Compound, Symmetry, Case, measured, Functional, Remark, Result
a-Si₀.₆₅Ge₀.₃₅Ox, -, -, -, r2SCAN+rVV10, a learned potential made the glass, density ρ 2.758 g/cm3; elastic modulus (E) 62.339 GPa; average coordination number of the cations 4.010; average nearest-neighbor bond length 1.666 Å; E_form -2.524 eV/atom
Y₂NBr₂Cl, C2/m, absolute temperature 300 K, -, r2SCAN+rVV10, -, median heat-carrier speed in the least thermally conductive direction 1.2 km/s; median lifetime of heat-carrying phonons along the direction of lowest thermal conductivity 23 ps
Sc₄Co₂Pd, R3̄m, -, -, r²SCAN, -, Sc 3d orbital occupancy per atom 1.9; centroid of the occupied Sc 3d PDOS (E_F = 0) -1.61 eV; Co 3d orbital occupancy per atom 8.0; centroid of the occupied Co 3d PDOS (E_F = 0) -1.58 eV; Pd 4d orbital occupancy per atom 9.2; centroid of the occupied Pd 4d PDOS (E_F = 0) -3.93 eV
Sc₃TiIr₄, P4/mmm, -, -, r²SCAN, -, "Drude plasma energy ħΩ_p 4.39 eV; v_F,rms 5.52 ×10⁵ m/s; resistivity–mean free path product (ρλ) 15.1 ×10⁻¹⁶ Ω m²; minimum plasma energy ħω_p 2.88 eV; maximum plasma energy ħω_p 6.41 eV; ρλ along the most favorable axis 7.31 ×10⁻¹⁶ Ω m²"
Rb₃InBiAs, Ima2, temperature: 300, -, "Boltzmann equation in PET-MAD, on a structure that the potential relaxed and DFT didn't", -, "off-diagonal fraction κ_OD/κ_L at 300 K (phonon Boltzmann transport, MLFF) 28.41 %; τ_4ph⁻¹/τ_tot⁻¹ for heat-carrying phonons at T = 300 K (machine-learned potential, Boltzmann equation) 24.4 %; phonon mean free path at 50% cumulative lattice thermal conductivity at 300 K (BTE, machine-learning potential) 5.7 nm; 300 K lattice thermal conductivity (LTC) along a from the Peierls–Boltzmann equation using a machine-learned potential 0.41 W/m·K; lattice thermal conductivity along the b axis at 300 K from the Boltzmann transport equation with a machine-learning potential 0.22 W/m·K; c-axis lattice thermal conductivity at 300 K from the Boltzmann transport equation with a machine-learned potential 0.25 W/m·K"
HfNb₂Si, Cmcm, -, -, r²SCAN, -, density of states at the Fermi level 0.77 per eV per atom
SeICl, P1, -, -, r2SCAN+rVV10, -, ⟨V_Bader⟩(Se) 27.1 Å³; ⟨V_Bader⟩(I) 42.4 Å³; ⟨V_Bader⟩(Cl) 32.2 Å³
ordered AlSb₀.₅As₀.₅, I4̄2d, O incorporated on the Sb sublattice, -, HSE06, further charges may be stable, (+/-) CTL above the VBM 1.02 eV; (+/-) CTL below the CBM 0.81 eV
AlRu, P21/m, on the lattice of AlCu, "unstrained AlRu (Pm-3m): band gap 0 eV (metallic, no gap)", HSE06, -, theoretical energy gap 0.00 eV
La₂Sn₃, P4/mbm, -, -, r²SCAN, -, La 5d orbital occupancy per atom 2.1; centroid of the occupied La 5d PDOS (E_F = 0) -2.13 eV; La 4f orbital occupancy per atom 0.1; centroid of the occupied La 4f PDOS (E_F = 0) -1.47 eV; Sn 5s orbital occupancy per atom 1.4; centroid of the occupied Sn 5s PDOS (E_F = 0) -7.27 eV
PrBO₃, Pnma, -, -, r²SCAN, -, minimum B–O interatomic distance 1.37 Å; minimum Pr–O interatomic distance 2.43 Å
Li₅Mn₅O₁₂, C2/m, -, -, r2SCAN+U, -, electron effective mass 3.20 m_0
Nd₃CuSnS₇, P6₃, -, -, r²SCAN, signs depend on the cell's orientation, purely electronic Pockels coefficient r33 0.39 pm/V; purely electronic Pockels coefficient r13 0.16 pm/V; purely electronic Pockels coefficient r51 0.16 pm/V; purely electronic Pockels coefficient r41 0.00 pm/V
antiperovskite Mg₃SbN, -, -, -, the RPA on formation and cohesion (on r2SCAN's orbitals), -, RPA cohesive energy 3.11 eV/atom; formation energy in the random phase approximation -0.79 eV/atom
Ti5MoC6, C2/m, -, -, r2SCAN+DMFT at 600 K with a fixed double counting, -, "DMFT magnetic-ion character of the band-edge states (lesser of the two edge values, 0 if there is no gap or a broad band defines it) 0.00 %"
ordered In₀.₂₅Al₀.₇₅Sb, Pmm2, uniaxial [100] strain of +1.6%, -, r2SCAN+D4, without LO-TO splitting, ω_max(Γ) 330 cm-1
C₄H₃N₃O, Pna2₁, -, -, r²SCAN, -, r²SCAN bandgap excluding SOC 3.56 eV
"Ga₀.₁₈₇₅Al₀.₈₁₂₅P/Al₀.₉₃₇₅In₀.₀₆₂₅P heterojunction, (001) orientation, at the in-plane lattice constant of GaP", -, -, -, HSE06 with spin–orbit coupling, -, electron barrier from Ga0.1875Al0.8125P into Al0.9375In0.0625P -0.088 eV; hole barrier from Ga0.1875Al0.8125P into Al0.9375In0.0625P 0.029 eV; theoretical energy gap of Ga0.1875Al0.8125P 2.208 eV; theoretical energy gap of Al0.9375In0.0625P 2.150 eV
Nb₂SiO₅, P1̄, -, -, r²SCAN, -, volume 11.1 Å³ per atom
Cu₂SO₄, C2/c, -, -, r²SCAN, -, energy separation between the two highest valence bands 0.18 eV
Ca₂ZrSi₄O₁₂, P2₁/m, "(001)-oriented surface, terminated by 2 O over 2 Zr, from the bulk band edges", -, HSE06, -, surface electron affinity χ 1.69 eV
K₂MnU₂Se₆, C2/m, -, -, r2SCAN+rVV10, -, local magnetic moment on Mn 4.44 μ_B; local magnetic moment on U 2.07 μ_B
HfSnS₄, P2/m, absolute temperature 600 K, -, r2SCAN+rVV10, -, percentage ratio of third-order to harmonic forces under classical thermal sampling 25; percentage contribution of four-phonon processes to the scattering of heat-carrying phonons 20; tunnelling contribution as a percentage of thermal conductivity 9
Li₂UPuN₄, I4̄m2, -, -, r²SCAN, -, ΔE_hull 0.0 meV atom⁻¹; cohesive energy E_c 5.21 eV/atom; density ρ 8.68 g/cm3; ΔE_f with SOC -1.383 eV/atom